Simulation summary

Within r2SCAN meta-GGA, Ti3Zn2 [I4/mmm, no. 139] is found to have an interband ε2 at 3 eV of 14 and an interband ε2 at 5 eV of 6.0.
Within r2SCAN meta-GGA, La8RuIn2 [C2/m, no. 12] is found to have a N(EF) of 0.89 per eV per atom.
CaIr2Zn9 [I4_1/amd, no. 141] was studied in r2SCAN meta-GGA, where its DOS at EF with SOC equals 0.38 per eV per atom and its cohesive energy with SOC equals 2.62 eV atom⁻¹.
Measurements on Sb2Te3 (R-3m) find a bulk modulus of 40 GPa (equation of state with B' = 4.0). Within HSEsol, Reuss's bound, as under hydrostatic pressure, rhombohedral Sb2Te3 [R-3m, no. 166] is found to have a compression modulus of 28 GPa.
Within MACE-MPA-0+D3(BJ) (machine-learned potential), a tin atom occupying a gallium lattice site (SnGa) in In3GaSe4 [Pmm2, no. 25] (site fraction 1/4) is found to have a substitution energy E_sub of 0.49 eV.
Within r2SCAN with HSE06 band edges, Ni2Si on Si(111), with segregated Ag (remark: this method failed its lab check) is found to have an n-type SBH of 0.57 eV and a p-type SBH of 0.55 eV.
Within r2SCAN+rVV10 and r2SCAN, BaAg2GeSe3S [Cm, no. 8] is found to have a ν of the strongest IR band of 377 1/cm, a highest infrared intensity among the vibrational modes of 323 km/mol, an IR intensity summed over all modes of 1407 km/mol and a highest infrared-active longitudinal optical mode frequency of 393 1/cm.
CaLaNiO4 [I4mm, no. 107] was studied in r2SCAN+U, where its magnetic moment per atom equals 0.14 μB per atom.
CaScCu2 [P4/mmm] was studied in r2SCAN meta-GGA, where its N(EF) equals 0.78 per eV per atom.
Within r2SCAN meta-GGA, the (10-11) facet of CaPt5 [P6/mmm, no. 191] (top layer a half-occupied layer of Pt, then Pt and CaPt2) is found to have a surface energy per unit area of 1.80 J/m^2.
Within r2SCAN meta-GGA, Cs2RbMnO4 [Imm2, no. 44] is found to have a magnetic moment per atom of 0.25 μB per atom.
Within r2SCAN meta-GGA, Sr5(AsO4)3F [P6_3/m, no. 176] is found to have a pressure coefficient of the highest-frequency mode of 5.5 cm-1/GPa, a −d ln ω_max/d ln V of 0.47, a minimum mode Grüneisen parameter for frequencies at or above 50 cm-1 of -3.1 and a bulk modulus (K) of 75 GPa.
Within HSE06 hybrid DFT, KEuFeO3 [Cmcm, no. 63] is found to have a calculated band gap in one spin channel of 4.16 eV.
cubic BaTiO3 [Pm-3m, no. 221] was studied in r2SCAN meta-GGA, where its n(Ba 5p) per atom summed over filled states equals 5.9, its occupied Ba 5p band center relative to the valence band maximum equals -9.98 eV, its n(Ti 3d) per atom summed over filled states equals 2.0, its occupied Ti 3d band center relative to the valence band maximum equals -2.95 eV, its n(O 2p) per atom summed over filled states equals 5.1 and its occupied O 2p band center relative to the valence band maximum equals -1.99 eV.
Within r2SCAN meta-GGA, Y12Ga9Ge11 [Amm2] is found to have a n(Ge 4s) per atom summed over filled states of 1.3, a normalized first moment of the occupied Ge 4s projected density of states about EF of -8.68 eV, a n(Ge 4p) per atom summed over filled states of 2.8 and a normalized first moment of the occupied Ge 4p projected density of states about EF of -3.09 eV.
Bi2ScInO6 [R3, no. 146] was studied in r2SCAN meta-GGA (remark: signs depend on the cell's orientation), where its electronic contribution to the Pockels coefficient r33 equals 0.85 pm/V, its electronic contribution to the Pockels coefficient r13 equals 0.85 pm/V, its electronic contribution to the Pockels coefficient r51 equals 0.91 pm/V, its electronic contribution to the Pockels coefficient r22 equals 0.12 pm/V, its electronic contribution to the Pockels coefficient r11 equals -0.10 pm/V and its electronic contribution to the Pockels coefficient r41 equals 0.00 pm/V.
Within rVV10, NaB15 [Imma, no. 74] is found to have a formation energy of -0.07 eV atom⁻¹.
Within r2SCAN+rVV10, La7RuCl12 [R-3, no. 148] is found to have a me* of 7.30 m_e.
Within r2SCAN+rVV10, a film of CsCl-type PrHg(110) on zinc-blende BeTe(110) is found to have a shortest interfacial contact distance of 2.93 Å and an interface dipole of -0.810 eV.
H vacancy in C4H2Cl2N4O2 [C2/c] (site 8f at 0.1 0.07 0.01, in equilibrium with the phases into which the crystal would decompose) was studied in r2SCAN+rVV10 with HSE06 band edges, where its formation energy (EF = Eg/2) equals 1.88 eV.
Within r2SCAN meta-GGA, MnNiZn2 [I4/mmm, no. 139] is found to have an avg. Bader charge (Mn) of 0.55 e, an avg. Bader charge (Ni) of -0.43 e and an avg. Bader charge (Zn) of -0.06 e.
Ba8SrIn4N [I4/m, no. 87] was studied in r2SCAN meta-GGA, where its elastic constant C11 equals 27.2 GPa, its elastic constant C12 equals 14.1 GPa, its elastic constant C13 equals 12.9 GPa, its elastic constant C33 equals 35.9 GPa, its elastic constant C44 equals 13.9 GPa and its elastic constant C66 equals 8.5 GPa.
Ba3SrNb2O9 [P6_3/m, no. 176] was studied in r2SCAN meta-GGA, where its ν of the strongest IR band equals 640 1/cm, its highest infrared intensity among the vibrational modes equals 4950 km/mol, its IR intensity summed over all modes equals 13265 km/mol and its highest infrared-active longitudinal optical mode frequency equals 786 1/cm.
La3Pd2Sb4 [C2/m, no. 12] was studied in r2SCAN+rVV10, where its Drude plasma energy ħΩ_p equals 2.58 eV, its √⟨v_F²⟩ equals 4.57 ×10⁵ m/s, its ρ·λ equals 35.6 ×10⁻¹⁶ Ω m², its minimum unscreened plasma frequency equals 2.22 eV, its ħω_p (max) equals 2.99 eV and its ρ × λ (best axis) equals 26.9 ×10⁻¹⁶ Ω m².
Within r2SCAN shifted to the HSE06 gap, RbV3O8 [P2_1/m, no. 11] is found to have a refractive index at 8° from [001] at a wavelength of 589 nm of 2.09, an index of refraction for b-polarized light (589 nm) of 2.27 and a 589 nm index of refraction with vibration direction approximately normal to (100) of 2.30.
Within r2SCAN+rVV10, K2OsCl4F2 [I4/mmm, no. 139] is found to have an energy above the hull (EAH) of 1 meV/atom, an atomization energy per atom of 3.77 eV atom⁻¹, a mass density of 3.68 g/cc and a formation energy with SOC of -1.833 eV atom⁻¹.
Within HSE06 hybrid DFT, CsCaVS4 [P2_1/m, no. 11] is found to have a calculated band-gap energy of 2.37 eV.
Within vdW-DF3-opt1, Ti2NbSi3 [P-6m2] is found to have a calculated band-gap energy of 0.00 eV.
Within r2SCAN+rVV10, RbHTe [Amm2] is found to have a formation energy of -0.68 eV atom⁻¹.
Within r2SCAN meta-GGA, Ta2CoB2 [P4/mbm, no. 127] is found to have a 5d-projected local density of states at the Fermi level per eV per tantalum atom of 0.45, a 3d-projected local density of states at the Fermi level per eV per cobalt atom of 0.43 and a 2p-projected local density of states at the Fermi level per eV per boron atom of 0.088.
Zr2Cu5Zn5 [Pmmm, no. 47] was studied in r2SCAN meta-GGA, where its compression modulus equals 135 GPa.
Within HSE06 hybrid DFT, electrons as charge carriers in Rb2LiDyBr6 [Fm-3m, no. 225] is found to have a S at carrier concentration 1e+18 cm⁻³ and T = 600 K of -748 uV/K, a S at carrier concentration 1e+19 cm⁻³ and T = 600 K of -550 uV/K, a S at carrier concentration 1e+20 cm⁻³ and T = 600 K of -353 uV/K and a S at carrier concentration 1e+21 cm⁻³ and T = 600 K of -169 uV/K.